Calculated properties

At the r²SCAN level, the inner-shell 3d electrons of Y atoms in rhombohedral La3YO6 (R-3) (reference: yttrium, in space group 194) shows an E_B measured from E_VBM of 154.40 eV, a core-level ΔE_b of -1.40 eV, an initial-state BE shift of -3.75 eV and a final-state contribution to the core-level shift of 2.36 eV.

According to AFQMC, CaAsH (P21/m) has a cohesive energy per atom of 3.128 eV/atom.

At the HSE06 level, the neutral antimony self-interstitial in orthorhombic In3AlP2Sb2 (Fmm2) (32 atoms per supercell, pure elements as reference) (remark: doubtful: it includes the strain energy of another functional's geometry) shows a defect formation energy of 3.12 eV.

At the r²SCAN level, monoclinic Si5Se7 (C2/m) (remark: doubtful: it relaxed to a cell whose proportions differ from the given one's by over 8%) shows a lowest q = 0 optical phonon frequency ν_opt (minus sign if imaginary) of 26.36 1/cm.

According to r²SCAN, rhombohedral Mg2TiSnO6 (R3) has a bulk modulus B_0 of 183 GPa.

According to r2SCAN+rVV10, rock-salt ScBi (Fm-3m) has an orientationally averaged coefficient of linear thermal expansion α_L at 300 K from fully quasiharmonic r²SCAN calculations of 12.5 ×10⁻⁶ K⁻¹, an absolute ratio of negative- to positive-Grüneisen mode contributions to thermal expansion at 300 K, calculated with vdW-corrected r²SCAN of 0.00 % and a thermal pressure coefficient in the high-temperature limit from dispersion-corrected r2SCAN of 2.35 MPa/K.

According to r²SCAN, ScRuAl2 (P21/m) has a cell volume per atom of 16.7 Å³/atom.

At the PET-OMAD-S (machine-learned potential) level, CuYIn (P63/mmc) shows a bulk modulus B_0 of 73 GPa.

At the BEEF-vdW level, tetragonal Mn2Ni3Cu (P4/mmm) (in the unit cell of Mn2Pd3Cu) shows a theoretical band gap of 0.00 eV.

According to RPBE, hexagonal Th5Pb4 (P6_3/mcm) (remark: −3.00 eV on another face) has a nitrogen adsorption energy calculated with the RPBE functional of -2.75 eV.

At the r2SCAN+rVV10 level, monoclinic C10H10N4O6Zn (P2_1/c) shows an effective mass m_n* for electrons 18° away from the c axis of 1.8 m0, a m_e* at 18° from the (100) plane normal of 3.2 m0 and a m_e* along b of 4.9 m0.

According to r2SCAN+U+rVV10, trigonal Rb3NaMn2Cl8 (P-3m1) has a cell volume per atom of 29.6 Å³/atom.

At the r²SCAN level, tetragonal Pd5AgBi (P4/mmm) shows a 6p orbital population per Bi atom (occupied states) of 3.0 and a Bi 6p-band center vs. E_F (occupied states) of -3.77 eV.

According to GGA-PBEsol, rhombohedral Rb2KCu3As2 (R-3m) has a ΔE_f of -0.23 eV/atom.

According to r²SCAN, monoclinic MnRh2Pt8 (C2/m) has a nearest-neighbour Pt–Pt distance of 2.71 Å, a d_NN(Rh–Pt) of 2.72 Å and a d_NN(Mn–Pt) of 2.73 Å.

At the PET-OMAD-S+D3(BJ) (machine-learned potential) level, a nanosheet of PbZnSeTe (two monolayers stacked with a 180° twist, selenium above zinc) shows a binding energy per unit area between the two layers of 0.457 J/m².

At the TPSS level, PbTe (Pm-3m) shows a cell volume per atom of 31.2 Å³/atom. In experiments on PbTe (Fm-3m), the volume is 33.36 Å³/atom (120 K, diffraction).

According to r2SCAN+rVV10, cubic germanium telluride has a B/G of 1.14, a longitudinal acoustic velocity of 4.32 km/s, a sound velocity v_T (shear mode) of 2.74 km/s, an average sound speed v_avg of 3.02 km/s, a Debye temperature of 302 K and a κ_L,min of 0.62 W/m-K. In the lab, GeTe (R3m) shows a longitudinal speed of sound of 3.3 km/s (polycrystal, resonant ultrasound spectroscopy) and a mean speed of sound of 2.19 km/s (polycrystal, 295 K, ultrasonic pulse-echo). In the lab, GeTe (rhombohedral, R3m) shows a transverse speed of sound of 1.959 km/s (ceramic, 300 K, ultrasonic flaw detector). In the lab, GeTe (trigonal, distorted NaCl, R3m) shows a Debye temperature of 205 K (calorimetric, 3-D Debye fit to heat capacity, 50 K to room temperature).

At the r²SCAN level, Fe3Co5 (Im-3m) shows a cell volume per atom of 11.3 Å³/atom.

At the r2SCAN+rVV10 level, triclinic ReS2O9Cl (P-1) shows an absolute value of the nuclear quadrupole coupling constant of chlorine of 34.6 MHz and a max. NQR freq. (Cl) of 17.4 MHz.

According to r²SCAN, YGaV2O8 (I-4) (on the lattice of YScV2O8) has a lowest q = 0 optical phonon frequency ν_opt (minus sign if imaginary) of -115.4 1/cm, a ⟨ε_∞⟩ of 5.416, a mean long-wavelength refractive index of 2.327 and a Δn (n_e − n_o) of -0.189.

At the r²SCAN level, Sr2AgIn5 (Cmcm) shows a principal component of the electric field gradient at the silver site of 10.7 ×10²¹ V/m² and a quadrupole asymmetry parameter for silver of 0.10.

According to HISS, tetragonal TiCo2Al3 (P4/mmm) has a cell volume per atom of 12.5 Å³/atom.

According to r2SCAN+rVV10, cubic Fr2DyAgCl6 (Fm-3m) has a principal component of the electric field gradient at the francium site of 0.00 ×10²¹ V/m², a principal component of the electric field gradient at the silver site of 0.00 ×10²¹ V/m², a principal component of the electric field gradient at the dysprosium site of 0.00 ×10²¹ V/m², a principal component of the electric field gradient at the chlorine site of 5.72 ×10²¹ V/m², a quadrupole asymmetry parameter for chlorine of 0.00 and an absolute value of the nuclear quadrupole coupling constant of chlorine of 11.3 MHz.

At the r²SCAN level, MgNb2O6 (Pbcn) shows a second-order elastic constant C11 of 238 GPa, a second-order elastic constant C12 of 109 GPa, a second-order elastic constant C13 of 120 GPa, a second-order elastic constant C22 of 219 GPa, a second-order elastic constant C23 of 84.6 GPa and a second-order elastic constant C33 of 274 GPa.

According to r2SCAN+rVV10, orthorhombic FrGaP (Immm) has an interband threshold energy E_ib of 0.76 eV, a solar absorptance of an opaque sample of 76 %, a VLT (10 nm film) of 69 %, a bandwidth of hyperbolic dispersion of 0.05 eV and an interband ε_2 averaged over 800–2500 nm of 2.4.

At the r²SCAN level, Eu2BN2Br (R-3m) shows a Eu-projected mean phonon frequency of 91 1/cm, a B-projected mean phonon frequency of 734 1/cm, a N-projected mean phonon frequency of 499 1/cm and a Br-projected mean phonon frequency of 94 1/cm.

According to HISS, Heusler NbRu2Al (under uniaxial strain of +1.5% in the [111] direction) (remark: doubtful) has a theoretical band gap of 0.52 eV.

At the r2SCAN+rVV10 level, SnTa3Te6 (P63/mcm) shows a bulk resistivity times mean free path along the axis where the product is largest of 181 ×10⁻¹⁶ Ω m².

At the r2SCAN+rVV10 level, the (1-10) triclinic CaAs2P surface (P-1) shows a surface energy σ of 0.69 J/m².

At the r2SCAN+rVV10 level, the Ti3Al (10-10)/Pb2O3 (10-2) interface (remark: this method failed a lab check: work of separation) shows a work of separation of 4.78 J/m².

According to GGA-PBEsol, orthorhombic Zn3Hg2S4Te (Imm2) has a cell volume per atom of 23.2 Å³/atom.